tetragonal In1 Nb4 Ta3 (No. 123) by r2SCAN meta-GGA → atomic volume 18 Å3/atom
Co2Ni9Ir (P4/mmm) by r2SCAN meta-GGA → atomic volume 11 Å3/atom
orthorhombic N3 Sc2 Y1 (No. 59) by PET-OMAD-S (machine-learned potential) → atomic volume 12 Å3/atom
trigonal Bi2 C1 (No. 164) by HSE06+D3 → net magnetization 0.0 μB/atom
orthorhombic O7 Pd1 Ta2 (No. 52) by r²SCAN+rVV10 → D_calc 8.44 g cm⁻³, energy relative to competing phases 66 meV/atom, cohesive energy of the solid 6.39 eV/atom
AgS2 (C2/m) by r²SCAN+rVV10 → valence-band hole effective mass at an angle of 6° to the reciprocal axis c* 0.84 m_0, effective hole mass parallel to b 1.6 m_0, mh at 6° to [100] 2.1 m_0
(001)-oriented triclinic Cd31 Ru1 Se32 surface (No. 1) by r2SCAN meta-GGA → surface energy 0.3 J/m^2
orthorhombic Cu9 Si1 (No. 65) by r2SCAN meta-GGA → average energy of a set of vacancies 0.72 eV
tetragonal Al1 Cu1 Te4 Zn2 (No. 121) by r²SCAN+rVV10 → G-modulus 26 GPa, Young's modulus of elasticity 68 GPa
monoclinic Ag2 Cl8 Ir1 Sr1 (No. 10) by r²SCAN+rVV10 → net magnetization 0.0 μB/atom
monoclinic Co3 Mo2 Rh3 (No. 6) by r2SCAN meta-GGA → net magnetization 0.0 μB/atom
BiTe (P4/mmm) by GFN1-xTB (tight binding) → atomic volume 30 Å3/atom [experiment: BiTe (P-3m1): volume 33.89 Å³/atom (diffraction)]